First-principles data

Formula  Symmetry  Theory  Result  measured
beta-Ta  No. 113  r2SCAN  G-modulus 65.5 GPa; Young's modulus 178 GPa; ν 0.36; density 16.3 g/cm3; bulk modulus of elasticity 205 GPa; AU 0.35  Ta (Im-3m): density 16.654 g/cm³ (at STP); Ta (P-421m): Young's modulus 188 GPa (film, nanoindentation); Ta (bcc, Im-3m): shear modulus 69.2 GPa, bulk modulus 194 GPa (ultrasonic); Ta (body-centered cubic, Im-3m): Poisson's ratio 0.35
tetragonal MnN2H4  No. 137  r²SCAN+U+rVV10  G-modulus 15 GPa; Young's modulus 37 GPa  -
Ba2La4Sb3N2  I4/mmm  r²SCAN+rVV10  G-modulus 28.0 GPa; Young's modulus 71.8 GPa; ν 0.28; density 5.96 g/cm3; bulk modulus of elasticity 53.9 GPa; AU 0.73  -
Sc2Zr2Ir3  R-3m  r2SCAN  G-modulus 66.0 GPa; Young's modulus 173 GPa; ν 0.31; density 10.5 g/cm3; bulk modulus of elasticity 153 GPa; AU 0.55  -
tetragonal Cu4As  No. 87  r2SCAN  G-modulus 36.3 GPa; Young's modulus 100 GPa; ν 0.38; density 8.73 g/cm3; bulk modulus of elasticity 137 GPa; AU 0.62  -
orthorhombic ZrHf2N4  No. 63  r²SCAN+rVV10  G-modulus 143 GPa; Young's modulus 361 GPa  -
orthorhombic V4SiC2  No. 63  r2SCAN  G-modulus 127 GPa; Young's modulus 324 GPa  -
TiNb2Rh  P4mm  r2SCAN  G-modulus 58.4 GPa; Young's modulus 159 GPa; ν 0.36; density 8.48 g/cm3; bulk modulus of elasticity 185 GPa; AU 0.46  -
BaAg2SiSe2S2  C2  r²SCAN+rVV10  G-modulus 18.2 GPa; Young's modulus 48.2 GPa; ν 0.32; density 5.17 g/cm3; bulk modulus of elasticity 41.6 GPa; AU 0.72  -
triclinic VBiCaO5  No. 2  r2SCAN  G-modulus 27.6 GPa; Young's modulus 70.2 GPa; ν 0.27; density 5.35 g/cm3; bulk modulus of elasticity 47.6 GPa; AU 3.7  -
tetragonal AuAgSc  No. 107  r2SCAN  G-modulus 46.3 GPa; Young's modulus 123 GPa; ν 0.32; density 10.5 g/cm3; bulk modulus of elasticity 114 GPa; AU 1.7  -
monoclinic WYB3  No. 11  r2SCAN  G-modulus 171 GPa; Young's modulus 406 GPa; ν 0.19; density 8.85 g/cm3; bulk modulus of elasticity 218 GPa; AU 0.15  -
hexagonal La10Ge3Sb3  No. 189  r2SCAN  G-modulus 28.2 GPa; Young's modulus 71.6 GPa; ν 0.27; density 6.39 g/cm3; bulk modulus of elasticity 51.1 GPa; AU 0.06  -
hexagonal Al3PdRhNiZr3  No. 174  r2SCAN  G-modulus 64.3 GPa; Young's modulus 169 GPa; ν 0.31; density 6.80 g/cm3; bulk modulus of elasticity 151 GPa; AU 0.90  -
monoclinic Ir2Y5O12  No. 12  r2SCAN  G-modulus 70 GPa; Young's modulus 183 GPa  -
BiAlSbO6  P-31c  r2SCAN  G-modulus 89.5 GPa; Young's modulus 227 GPa; ν 0.27; density 7.04 g/cm3; bulk modulus of elasticity 160 GPa; AU 0.32  -
BaIrCuGa2  P4/mmm  r2SCAN  G-modulus 33.1 GPa; Young's modulus 87.8 GPa; ν 0.32; density 7.77 g/cm3; bulk modulus of elasticity 81.8 GPa; AU 10  -
hexagonal Zn3AuNi2Zr3  No. 189  r2SCAN  G-modulus 59.4 GPa; Young's modulus 156 GPa; ν 0.32; density 8.85 g/cm3; bulk modulus of elasticity 142 GPa; AU 0.44  -
tetragonal Ti6C2N  No. 136  r2SCAN  G-modulus 124 GPa; Young's modulus 309 GPa  -
orthorhombic In2BaO4  No. 62  r2SCAN  G-modulus 63.3 GPa; Young's modulus 165 GPa; ν 0.30; density 7.20 g/cm3; bulk modulus of elasticity 139 GPa; AU 0.12  -
Co2ZnB  C2/m  r2SCAN  G-modulus 95.8 GPa; Young's modulus 246 GPa; ν 0.28; density 8.15 g/cm3; bulk modulus of elasticity 190 GPa; AU 0.30  -
V6Rh5Ir  C2/m  r2SCAN  G-modulus 110 GPa; Young's modulus 285 GPa; ν 0.30; density 10.3 g/cm3; bulk modulus of elasticity 238 GPa; AU 0.52  -
orthorhombic Nb5Sr5O17  No. 58  r2SCAN  G-modulus 66.1 GPa; Young's modulus 167 GPa; ν 0.26; density 5.26 g/cm3; bulk modulus of elasticity 107 GPa; AU 0.88  -
Pd2AuBi  Fm-3m  r2SCAN  G-modulus 22.1 GPa; Young's modulus 62.9 GPa; ν 0.42; density 14.1 g/cm3; bulk modulus of elasticity 132 GPa; AU 3.8  -
LuAlB4  Cmmm  r2SCAN  G-modulus 161 GPa; Young's modulus 376 GPa; ν 0.17; density 6.95 g/cm3; bulk modulus of elasticity 184 GPa; AU 0.81  -
Sn3Se2S2  C2/m  r²SCAN+rVV10  G-modulus 8.9 GPa; Young's modulus 23.5 GPa; ν 0.33; density 4.92 g/cm3; bulk modulus of elasticity 20.9 GPa; AU 8.4  -
Tl10Hg3Cl16  I4/m  r²SCAN+rVV10  G-modulus 7.7 GPa; Young's modulus 20.9 GPa; ν 0.35; density 6.53 g/cm3; bulk modulus of elasticity 22.6 GPa; AU 0.17  -
hexagonal LiKS  No. 194  r2SCAN  G-modulus 21.8 GPa; Young's modulus 52.6 GPa; ν 0.20; density 1.90 g/cm3; bulk modulus of elasticity 28.8 GPa; AU 0.23  -
tetragonal PtRh5Fe2  No. 139  r2SCAN  G-modulus 126 GPa; Young's modulus 324 GPa; ν 0.28; density 12.5 g/cm3; bulk modulus of elasticity 248 GPa; AU 0.65  -
triclinic Al3W2V4  No. 2  r2SCAN  G-modulus 91.8 GPa; Young's modulus 237 GPa; ν 0.29; density 8.32 g/cm3; bulk modulus of elasticity 187 GPa; AU 1.2  -
monoclinic CuZr2Ge  No. 11  r2SCAN  G-modulus 67.9 GPa; Young's modulus 174 GPa; ν 0.28; density 7.22 g/cm3; bulk modulus of elasticity 133 GPa; AU 1.2  -
Ti5Co2CuC5  P4/mmm  r2SCAN  G-modulus 148 GPa; Young's modulus 363 GPa  -